DFT results

MnPt₅Cu₄ (Pmma) was studied in r²SCAN, where its calculated band gap with spin-orbit coupling equals 0.00 eV.
BaGeTe₃ (C2/m) was studied in r²SCAN+rVV10, where its bulk modulus equals 25 GPa.
VCoNiPt (Pmmm) was studied in r²SCAN with spin–orbit coupling, where its orbital moments (spins along b, Pt) equals 0.039 μB.
Within r²SCAN, In migration by the vacancy mechanism in Nb (Im-3m) (bcc, on Nb's site, paired with a vacancy of Nb) is found to have a migration barrier (in all three dimensions) of 0.66 eV, a top of the highest hop in which the guest moves of 0.56 eV, an activation energy of diffusion of 3.14 eV, a vacancy formation energy of 2.82 eV and a solute-vacancy binding energy (positive if they attract) of 0.35 eV.
Within r²SCAN, Ba₂Zn₃InAl₄ (P4̄m2) (remark: metallic, and in good metals electrons carry most of the heat) is found to have a bulk over shear modulus of 1.43, a longitudinal sound speed of 4.51 km/s, a transverse sound speed of 2.71 km/s, a mean sound speed of 3.00 km/s, a Debye temperature of 313 K and a minimum lattice thermal conductivity of 0.68 W/(m K).
Within r²SCAN, SmScGe (I4/mmm) is found to have a plasma frequency of 2.16 eV, a rms Fermi velocity of 2.91 ×10⁵ m/s, a resistivity times mean free path of 33.4 ×10⁻¹⁶ Ω m², a lowest plasma frequency of 1.48 eV, a highest plasma frequency of 2.43 eV and a resistivity times mean free path along best axis of 26.4 ×10⁻¹⁶ Ω m².
Within r²SCAN, a neutral Se vacancy in SrSeO4 (P21/c) (Se-rich) is found to have a change of net moment of 0.0 μB.
Within GGA-PBEsol, ScTiCu4GeAl (P4/mmm) is found to have a lowest optical phonon at the zone centre (negative if imaginary) of 57.75 cm⁻¹.
Mn₅SnO₁₂ (C2/m) (temp. 300 K) was studied in r²SCAN+U+rVV10, where its median speed (heat carriers along the worst direction) equals 1.5 km/s and its median lifetime (heat carriers along the worst direction) equals 35 ps.
Measurements on LaB6 (Pm-3m) find a bulk modulus of 170 GPa (200 K, from elastic constants). Within r²SCAN, LaB6 (Pm-3m) is found to have a bulk modulus of 180 GPa.
Within r²SCAN, Sr₅Zn₂Al (I4/mcm) is found to have a field gradient Vzz (Zn) of -1.89 ×10²¹ V/m², a field gradient's asymmetry (Zn) of 0.83, a quadrupole coupling size (Zn) of 5.59 MHz, a highest NQR line (Zn) of 1.52 MHz, a field gradient Vzz (Al) of 0.68 ×10²¹ V/m² and a field gradient's asymmetry (Al) of 0.00.
Within r²SCAN, Mg₂Pt₂Zn₃ (C2/m) is found to have an elastic constant (C46) of -11.2 GPa.
an Al (111)/Na₂S (111) junction was studied in r²SCAN+rVV10 (remark: this method failed a lab check: work of separation), where its work of separation equals 0.385 J/m².
Within GGA-PBEsol, BaRh₃Ga₂ (P6/mmm) is found to have a formation energy of -0.6 eV per atom.
Within r²SCAN, InRh₅S₈ (F4̄3m) (temp. 300 K) is found to have a frequency below which heat is carried in 100 nm grains (50%) of 66 cm-1 and a frequency below which heat is carried in 100 nm grains (90%) of 172 cm-1.
In the lab, Fe0.5Ni0.5 (alloy, Fm-3m) shows a saturation moment per atom of 1.69 μB (experimental value quoted from Swartzendruber et al.). Within r²SCAN, tetrataenite (NiFe) (remark: not the ground state) is found to have a magnetic moment of 0.1 μB per atom.